Tm's ionization energy is 597 kJ/mol.

For Fr, the ionization energy is 393 kJ/mol.

What is the ionization energy of Pu? It is 581 kJ/mol.

The ionization energy of the Cr atom is 653 kJ/mol.

The measured ionization energy of Mg is 738 kJ/mol.

The ionization energy of the F atom is 1681 kJ/mol.

The ionization energy of Cd is 868 kJ/mol.

Cl's ionization energy is 1251 kJ/mol.

What is the ionization energy of Am? It is 576 kJ/mol.

The ionization energy of Eu is 547 kJ/mol.